## Sr2Au3Sn4Ge (space group P-4m2)
DFT (r2SCAN) results
average Sr Bader charge: 1.46 e
average Au Bader charge: -1.12 e
average Sn Bader charge: 0.21 e
average Ge Bader charge: -0.41 e

## famatinite Cu3SbS4 (space group I-42m), -2% uniaxial strain along [100]
SevenNet-l3i5 (machine-learned potential) results
remark: without LO-TO splitting
highest-frequency Γ mode without LO–TO splitting: 307 1/cm
experimental value: Cu3SbS4 (I-42m): highest zone-centre phonon 340 cm⁻¹ (nanostructure, micro-Raman)

## Tl2Au4S3 (space group Pmmn)
r2SCAN shifted to the HSE06 gap results
RI (long-wavelength limit): 3.10
high-frequency dielectric constant: 9.62
n(589 nm): 3.78
birefringence in the long-wavelength limit: 0.180
double refraction for 589 nm light: 0.408
absorption threshold for vertical transitions at α = 1 μm⁻¹: 1.93 eV

## orthorhombic Au2In2Y (space group Pmmn)
DFT (r2SCAN) results
bulk modulus B_0: 81 GPa

## monoclinic AlAu2Ca2Mg3 (space group Cm)
DFT (r2SCAN) results
bulk modulus B_0: 51 GPa

## tetragonal monostrontium ruthenate (space group I4/mcm)
DFT (r2SCAN) results
lowest zone-center optical phonon frequency (negative if imaginary): -86.86 1/cm

## tetragonal CoNi8 (100) surface (space group I4/mmm), outermost layer 3 Ni, subsurface CoNi2
DFT (r2SCAN) results
E_vac − E_F: 4.43 eV

## monoclinic Ba2CuF14MgMo2 (space group C2/c)
r2SCAN+U results
E_form: -3.23 eV per atom

## cubic Ba2NiO6Te (space group Fm-3m)
DFT (r2SCAN) results
remark: not the ground state; without LO-TO splitting
highest-frequency Γ mode without LO–TO splitting: 703 1/cm
experimental value: Ba2NiO6Te (R-3m): highest zone-centre phonon 750.7 cm⁻¹ (powder, Raman at ambient conditions)

## orthorhombic O6ScY3 (space group Cmc21), nickel on the scandium site
r2SCAN with HSE06 band edges results
no. of unpaired e⁻ (charge +2): 1
no. of unpaired e⁻ (charge +1): 0.00
no. of unpaired e⁻ (charge -1): 0.00
no. of unpaired e⁻ (charge -2): 1
no. of unpaired e⁻ (charge -3): 0.00

## triclinic Ag2CCrF6O2 (space group P-1), start: HSE06
spin-polarised G₀W₀@HSE06 (with r2SCAN+U's spin-orbit coupling added) results
QP band gap E_g (G0W0/HSE06, with SOC): 3.29 eV
energy separation between spin-up and spin-down conduction band minima from one-shot GW on HSE06 with spin-orbit interaction: 1.55 eV
energy of the lowest unoccupied d state above the CBM (G0W0 on HSE06, with SOC): 0.00 eV

## cubic AgAuInPd (space group F-43m)
DFT (r2SCAN) results
computed energy gap: 0.00 eV

## trigonal F6GaGeIn (space group P3m1)
r2SCAN+rVV10 results
number of 4p electrons per gallium atom in filled states: 0.6
centre of gravity of the occupied Ga 4p states with respect to the top of the valence band: -5.98 eV
number of 4s electrons per germanium atom in filled states: 1.7
centre of gravity of the occupied Ge 4s states with respect to the top of the valence band: -5.20 eV
number of 4p electrons per germanium atom in filled states: 0.9
centre of gravity of the occupied Ge 4p states with respect to the top of the valence band: -4.82 eV

## tetragonal F8Ga2KRb (space group I-4)
r2SCAN shifted to the HSE06 gap results
RI (long-wavelength limit): 1.39
high-frequency dielectric constant: 1.94
n(589 nm): 1.40
birefringence in the long-wavelength limit: 0.004
double refraction for 589 nm light: 0.004
ν_d: 96

## monoclinic Ba5S6Sr (space group C2/m)
r2SCAN + SOC results
SO split-off energy: 0.13 eV
spin-orbit-induced spin splitting in the valence band: 0.00 meV
valence-band spin-splitting strength α_v: 0.00 eV Å
conduction-band spin splitting Δ_c: 0.00 meV
linear spin-splitting coefficient of the conduction band: 0.00 eV Å

## cubic Ca2InZn (space group Fm-3m)
DFT (r2SCAN) results
DOS at E_F: 0.50 per eV per atom